Calculations on ZrWTi2Si4 in I-4m2 with PBEsol yield an E_f of -0.29 eV atom⁻¹.

Calculations on MoSe2:Nb ([Nb] = 10^20.7 cm⁻³, growth temperature 1100 °C, anion share 0.6) with VASP (PBEsol with hybrid band edges) yield a log₁₀ of the valence-band hole concentration in cm⁻³ of 20.70, an acceptor transition level relative to the VBM of 0.147 eV and a μ − μ_sat of -0.0432 eV.

With r2SCAN, we obtain for tetragonal La2MgSb4 (lanthanum magnesium antimonide) in P4/nmm, No. 129 a calculated VBM–CBM gap of 0.00 eV.

Calculations on monoclinic Tl2ZnS4 (thallium zinc sulfide) in P21/m, No. 11 with HSE06 yield a calculated Eg^dir of 1.34 eV.

Calculations on monoclinic ordered Zr0.5Ti0.5O2 (1 0 0) in C2/m, No. 12 (thickness t = 5.1 Å) with revPBE (remark: doubtful: it includes the strain energy of another functional's geometry) yield an E_surf of 0.94 J m-2.

Calculations on triclinic Li6Al2TiO8 (lithium aluminum titanium oxide) in P-1, No. 2 (element: Li, temperature: 600, vacancies: 2) with PET-MAD corrected by r²SCAN, by classical dynamics yield a base-10 logarithm of the lithium tracer diffusivity D* (or its upper bound) at 600 K and 2% vacancies on the Li sublattice, by MD using a DFT-corrected machine-learning potential of -6.08 cm²/s, a log Li-ion conductivity (or upper bound) at 600 K with 2% Li vacancies of -0.64 log₁₀ of S/cm and an Ea for Li diffusion (2% Li-site vacancies, DFT-corrected MLIP-MD) of 0.33 eV.

With r²SCAN, quasi-harmonic to first order, we obtain for orthorhombic DyMoB4 (dysprosium molybdenum boride) in Pbam, No. 55 a mean linear thermal expansion coefficient at room temperature from r2SCAN of 5.2 ×10⁻⁶ K⁻¹, a r2SCAN average linear TEC in the range 300–1000 K of 6.8 ×10⁻⁶ K⁻¹, a r2SCAN-calculated mean Grüneisen constant at room temperature of 1.33 and a (∂P/∂T)_V at room temperature (r2SCAN) of 3.40 MPa/K.

Calculations on cooperite (platinum(II) sulfide) with LDA yield a calculated VBM–CBM gap of 0.56 eV. Experimentally, PtS (P42/mmc) has a band gap of 0.64 eV (thermal gap).

Calculations on hexagonal Li5Hg3 intermetallic in P63/mcm, No. 193 with r²SCAN+rVV10 yield a net magnetization of 0.00 μB/atom.

With PBEsol, we obtain for KO3Cl phase II in R3m, No. 160 a lowest zone-centre optic mode frequency (negative when imaginary) of 97.02 cm^-1.

With r²SCAN+rVV10, we obtain for Na2BiSb in P21/c a density of 5.21 g cm⁻³ and an atomisation energy per atom of 2.29 eV atom⁻¹.

With HSE06, we obtain for rhombohedral RbCo2O3(TeO3) in R3, No. 146 a calculated VBM–CBM gap of 1.70 eV.

Calculations on monoclinic AlMoO4 (aluminum molybdenum oxide) in C2/m, No. 12 with r2SCAN yield a calculated Eg^dir of 1.23 eV.

Calculations on Cs3Au3SbAs in R3m with r²SCAN+rVV10 yield an incompressibility of 22 GPa, a shear modulus G of 8 GPa and a modulus of elasticity of 21 GPa.

With RPBE, we obtain for cubic Cu2MgO4 (copper magnesium oxide) in Fd-3m, No. 227 (compare: mixture) a V0 (RPBE) of 11.00 Å³/atom, a RPBE enthalpy of formation ΔHf at 0 K of -0.865 eV atom⁻¹ and a largest magnetic moment on any atom in GGA-RPBE of 0.94 Bohr magnetons.

Calculations on RuAl2 in Fddd with r2SCAN yield an E_f of -0.77 eV atom⁻¹.

Calculations on tetragonal RbInH4 (rubidium indium hydride) in I41/a, No. 88 with G0W0@r²SCAN (with r²SCAN's spin-orbit coupling added) yield a calculated smallest direct gap from G0W0 with spin-orbit coupling of 6.93 eV and a calculated G0W0+SOC direct–fundamental gap difference of 0.30 eV.

With r2SCAN, we obtain for triclinic CsGdCl4 (cesium gadolinium chloride) in P-1, No. 2 a largest atom-resolved magnetic moment of 6.96 Bohr magnetons, a μ_0M_s of 0.43 T and an energy gain of the FM state over the most stable alternative spin configuration of 0.0 meV per magnetic atom.

Calculations on cubic TiFe2P (titanium iron phosphide) in Fm-3m, No. 225 with r2SCAN yield a density of 7.06 g cm⁻³, an energy relative to competing phases of 365 meV per atom, an atomisation energy per atom of 4.72 eV atom⁻¹ and an electronic density of states at the Fermi level N(EF) of 0.26 per eV per atom.

Calculations on bismoclite (BiOCl) in P4/nmm with HSE06 yield a net magnetization of 0.00 μB/atom.

With r2SCAN, we obtain for monoclinic K3CaHP2O8 in C2/m, No. 12 a calculated VBM–CBM gap of 5.85 eV.

With r²SCAN+rVV10, we obtain for rhombohedral SnBi2Po2Te2 in R-3m, No. 166 a net magnetization of 0.00 μB/atom.

Calculations on rhombohedral K4ZnAs2 (potassium zinc arsenide) in R-3m, No. 166 with HSE06 yield a net magnetization of 0.00 μB/atom.

With PBE+D3(BJ), we obtain for a (0 1 0) slab of monoclinic indium monotelluride (InTe) in C2/m, No. 12 (thickness t = 8.9 Å) a calculated VBM–CBM gap of 0.55 eV. As measured, bulk InTe (I4/mcm) has a band gap of 0.22 eV (polycrystal, optical absorption).